Computed values

monoclinic gadolinium sesquichloride (Gd2Cl3) (space group C2/m), at 600 kelvin by r2SCAN+rVV10 => median mean free path (MFP) of heat-conducting phonons 15 nm, median vg of heat-carrying phonons 1.8 km/s, median τph (heat carriers) 8.1 ps
orthorhombic lead(II) oxide (PbO) (space group Aem2) by r2SCAN meta-GGA => refractive index na (E ∥ a) 2.445, refractive index for light polarized along the b axis 2.702, refractive index for polarisation parallel to the c-axis 2.634 [measured: PbO (P4/nmm): refractive index 2.665 (at 671 nm, in the basal plane), refractive index 2.535 (at 671 nm, along c)]
monoclinic Fe1 Se2 Ta1 Te1 (space group Pm) by rev-vdW-DF2 (remark: not the ground state; doubtful: it includes the strain energy of another functional's geometry) => ΔHf -0.42 eV/atom
ZrCoNi (space group Imma) by r2SCAN meta-GGA => Weiss temperature 547 K
SnZrSSe3 (space group P3m1) by sX-LDA => calculated band-gap energy 0.64 eV
TlBa2LaCu2O7 (space group Pmm2) by r2SCAN meta-GGA => bulk modulus B0 110 GPa
Mg8PdPt2 (space group Immm) by r2SCAN meta-GGA => plasma frequency ωp 5.30 eV, root-mean-square Fermi velocity 7.94 ×10⁵ m/s, resistivity–mean free path product (ρλ) 14.6 ×10⁻¹⁶ Ω m², lowest plasma frequency ωp 3.86 eV, maximum plasma frequency 6.19 eV, ρλ product along the best axis 11.4 ×10⁻¹⁶ Ω m²
chalcopyrite copper indium diselenide, Sn at infinite dilution by r2SCAN meta-GGA (remark: it replaces In; with a chemical potential of -1.78 eV for the replaced atom) => solution energy relative to the elemental solute -0.36 eV
rhombohedral Au2 Cr3 V3 (space group R32), superlattice, 1/1 stacking by SevenNet-0 (machine-learned potential) => ΔHf 0.08 eV/atom
CoPd2NiSi4 (space group Pm) by DFT-LDA => mean density of states in a window of roughly ±0.4 eV centred on EF 0.291 states/eV per atom
Sr6CrN5 (space group P63/mcm) by r2SCAN meta-GGA => largest sphere-integrated spin magnetisation 0.80 μB
tetragonal Al2 Co3 Si1 (space group P4/mmm), compare: elements by RPBE => V_RPBE 11.58 Å³/atom, RPBE enthalpy of formation ΔHf at 0 K -0.535 eV/atom, maximum local magnetic moment (RPBE) 0.57 μB
tetragonal As1 Mg1 Na1 O4 (space group I-4) by DFT (PBEsol) => lowest zone-centre optic mode frequency (negative when imaginary) 143.3 cm^-1, orientationally averaged electronic relative permittivity εr,∞ 2.482, directionally averaged long-wavelength refractive index 1.575, double refraction (ne − no) 0.013
monoclinic Fe1 Ni1 Pt1 Rh2 (space group P2_1/m) by r2SCAN meta-GGA => partial DOS of Fe 3d states at EF per eV and Fe atom 0.36, partial DOS of Ni 3d states at EF per eV and Ni atom 0.64, partial DOS of Rh 4d states at EF per eV and Rh atom 0.75, partial DOS of Pt 5d states at EF per eV and Pt atom 0.54
triclinic Ca1 Ga1 In1 S2 Te2 (space group P1) by DFT (PBEsol) => ΔHf -0.81 eV/atom
orthorhombic Ge1 Se2 Sn1 (space group Pmc2_1) by Boltzmann equation in r2SCAN+rVV10 => Wigner coherence term as a fraction of the total lattice thermal conductivity at room temperature (r2SCAN, Boltzmann transport) 3.86 %, max-to-min anisotropy ratio of the phonon thermal conductivity at room temperature from r²SCAN BTE calculations 3.27, smallest principal value of the lattice thermal conductivity tensor at room temperature from the Boltzmann transport equation with r²SCAN 1.04 W/m-K, mean phonon Γ/ω at room temperature (r2SCAN BTE) 1.83 %, directionally averaged lattice thermal conductivity κL at room temperature from the r2SCAN phonon BTE 1.97 W/m-K
skutterudite iridium triphosphide (space group Im-3), (110) facet, 2 P termination above Ir2P2 and, on the other side, P termination above 2 P by r2SCAN meta-GGA => average surface formation energy 1.80 J/m^2, mean direction-averaged surface stress (tensile positive) -0.3 N/m
α-alumina, La incorporated on the Al sublattice adjacent to an O vacancy defect by HSE06 hybrid DFT (remark: a lower state of La_Al–v_O(+3) may be missing) => net magnetic moment of the defect with charge +3 1 μB
La2CrMoO8 (space group C2), +3% uniaxial strain along [001] by HSE06 hybrid DFT (remark: doubtful) => strain-induced change in total energy 2.753 meV atom⁻¹, axial stress under uniaxial loading (tensile positive) 2.404 GPa
Zn(AsF6)2 (space group P-1), electrons by HSE06 with spin–orbit coupling => maximum S²σ/τ at room temperature 3.6 ×10¹⁰ W/(m K² s), maximum S²σ/τ at 600 K 9.8 ×10¹⁰ W/(m K² s), maximum S²σ/τ at 900 K 17 ×10¹⁰ W/(m K² s)
tetragonal Ir1 Ru1 Sc2 (space group P4/mmm) by OFR2 => average volume per atom 16.2 Å³/atom
tetragonal Al1 Mn4 Ta3 (space group P4/mmm) by r2SCAN meta-GGA => average net Bader charge per Ta atom 0.62 e, average net Bader charge per Mn atom -0.56 e, average net Bader charge per Al atom 0.36 e
TeO2 glass, Ta incorporated on the Te site, arithmetic mean over sites by r2SCAN meta-GGA (remark: the same calculation in HSE06 failed its lab check; a learned potential made the glass) => (+/0) donor level above the valence band 2.15 eV, (0/-) acceptor level above the valence band 1.79 eV, (+/-) transition level above the valence band 1.97 eV
monoclinic Cr1 Fe1 Sc1 (space group C2/m) by r2SCAN meta-GGA => average volume per atom 15.8 Å³/atom